Simulation summary

formula  space group  functional  atomic volume [Å^3/atom]  measured
HfBa3O5  P4/mmm  r²SCAN+rVV10  17.8  -
Be6LiH13  P21  DFT-r2SCAN  8.0  -
SnK  Cmcm  PET-OMat-S (machine-learned potential)  42.2  SnK (I41/acd): volume = 37.84 Å³/atom (diffraction)
Au2PdHf  Pmmn  DFT-r2SCAN  17.2  -
GaLiGe  F-43m  vdW-DF-cx  18.3  GaLiGe (P63mc): volume = 17.07 Å³/atom (diffraction)
BaCdF4  P4/mmm  DFT (LDA)  15.4  -
AuBiIn  F-43m  DFT-PBEsol  26.0  -
Ga3P2Sb  I-4m2  DFT-PBEsol  22.7  -